At the r²SCAN level, Ta₃N₂ (space group No. 63) shows an average volume per atom of 12.4 Å³ per atom.
According to DFT-LDA, zincblende BAs has an average volume per atom of 13.4 Å³ per atom. In experiments on it, the volume is 13.63 Å³/atom (diffraction).